First-principles data

At the PBEsol+SOC level, ScPd2Sb [Immm] shows an average volume per atom of 17.2 Å³ per atom.

At the DFT-r2SCAN level, orthorhombic TaVB4 [Immm, No. 71] shows an average volume per atom of 8.6 Å³ per atom.

At the LDA+U level, tetragonal Li2GaVO4 [I-4, No. 82] shows an average volume per atom of 10.7 Å³ per atom.

At the r²SCAN+rVV10 level, K2PdTe2 [Immm] shows an average volume per atom of 31.9 Å³ per atom.

At the r²SCAN+rVV10 level, Ca4C3S [R3m] shows an average volume per atom of 21.3 Å³ per atom.

At the rVV10 level, monoclinic SnSTe [P2_1/m, No. 11] shows an average volume per atom of 30.3 Å³ per atom.

At the HSEsol level, cubic Be3Mn4Si3O12S [P-43n, No. 218] shows an average volume per atom of 12.1 Å³ per atom. As measured, it has a volume of 12.14 Å³/atom (diffraction).

At the r²SCAN+rVV10 level, In2Al3As5 [Pmn21] shows an average volume per atom of 24.8 Å³ per atom.

At the r²SCAN+rVV10 level, rhombohedral Cs3LiNp3Se8 [R-3m, No. 166] shows an average volume per atom of 33.7 Å³ per atom.

At the DFT-r2SCAN level, Pu2RuAg [P4/mmm] shows an average volume per atom of 22.3 Å³ per atom.

At the OFR2 level, tetragonal ordered Hf0.5Zr0.5GeAs [P4mm, No. 99] shows an average volume per atom of 18.4 Å³ per atom.

At the DFT-r2SCAN level, orthorhombic Zr2CoPt [Pmc2_1, No. 26] shows an average volume per atom of 17.8 Å³ per atom.

At the DFT-r2SCAN level, monoclinic Mn2Si5N8 [P2_1, No. 4] shows an average volume per atom of 11.8 Å³ per atom.

According to DFT-PBEsol, rhombohedral Mg6ZnO7 [R-3m, No. 166] (4 GPa) has an average volume per atom of 9.2 Å³ per atom.

According to r²SCAN+rVV10, tetragonal CaFeNiSi2 [I-4m2, No. 119] has an average volume per atom of 14.8 Å³ per atom.

According to DFT-PBEsol, tetragonal Sc2NbZn [P4/mmm, No. 123] (under biaxial strain of -2.4% in the (100) plane) has an average volume per atom of 18.3 Å³ per atom.